{"compound": "NaCaBiBr6", "space_group": "P-31c", "method": "r2SCAN+rVV10", "E_above_hull [meV per atom]": 7, "cohesive energy per atom [eV per atom]": 3.17, "density [g cm⁻³]": 4.27, "heat of formation with spin-orbit effects included [eV per atom]": -1.481}
{"compound": "Ba2AsBr", "space_group": "R-3m, rhombohedral", "method": "r2SCAN+rVV10", "E_above_hull [meV per atom]": 0.0, "cohesive energy per atom [eV per atom]": 4.14, "density [g cm⁻³]": 4.69}
{"compound": "Bi2Te2Se", "space_group": "P2_1/m, monoclinic", "method": "r2SCAN+rVV10", "E_above_hull [meV per atom]": 95, "cohesive energy per atom [eV per atom]": 2.81, "density [g cm⁻³]": 7.56, "heat of formation with spin-orbit effects included [eV per atom]": -0.164, "observed": "Bi2Te2Se (R-3m): formation enthalpy = -101.6 kJ/mol (powder, 298 K, EMF of concentration cells); Bi2Te2Se (kawazulite, R-3m): density = 8.08 g/cm³ (calculated from X-ray cell)"}
{"compound": "cobalt chromium vanadium oxide CoCrV4O12", "space_group": "P1, triclinic", "method": "r2SCAN+U", "E_above_hull [meV per atom]": 49, "density [g cm⁻³]": 3.56}
{"compound": "C18H10Cl2N2", "space_group": "P2_1/c, monoclinic", "method": "r2SCAN+rVV10", "E_above_hull [meV per atom]": 255, "cohesive energy per atom [eV per atom]": 5.48, "density [g cm⁻³]": 1.69}
{"compound": "actinium phosphide AcP5", "space_group": "P2_1/m, monoclinic", "method": "r2SCAN meta-GGA", "E_above_hull [meV per atom]": 0.0, "cohesive energy per atom [eV per atom]": 4.10, "density [g cm⁻³]": 4.49, "heat of formation with spin-orbit effects included [eV per atom]": -0.688}
{"compound": "potassium thallium copper fluoride K3TlCu2F9", "space_group": "C2, monoclinic", "method": "r2SCAN+U", "E_above_hull [meV per atom]": 81, "density [g cm⁻³]": 4.54, "heat of formation with spin-orbit effects included [eV per atom]": -2.342}
{"compound": "sodium bismuth protactinium sulfide NaBiPaS4", "space_group": "Imma, orthorhombic", "method": "r2SCAN+rVV10", "E_above_hull [meV per atom]": 80, "cohesive energy per atom [eV per atom]": 4.54, "density [g cm⁻³]": 5.01, "heat of formation with spin-orbit effects included [eV per atom]": -1.224}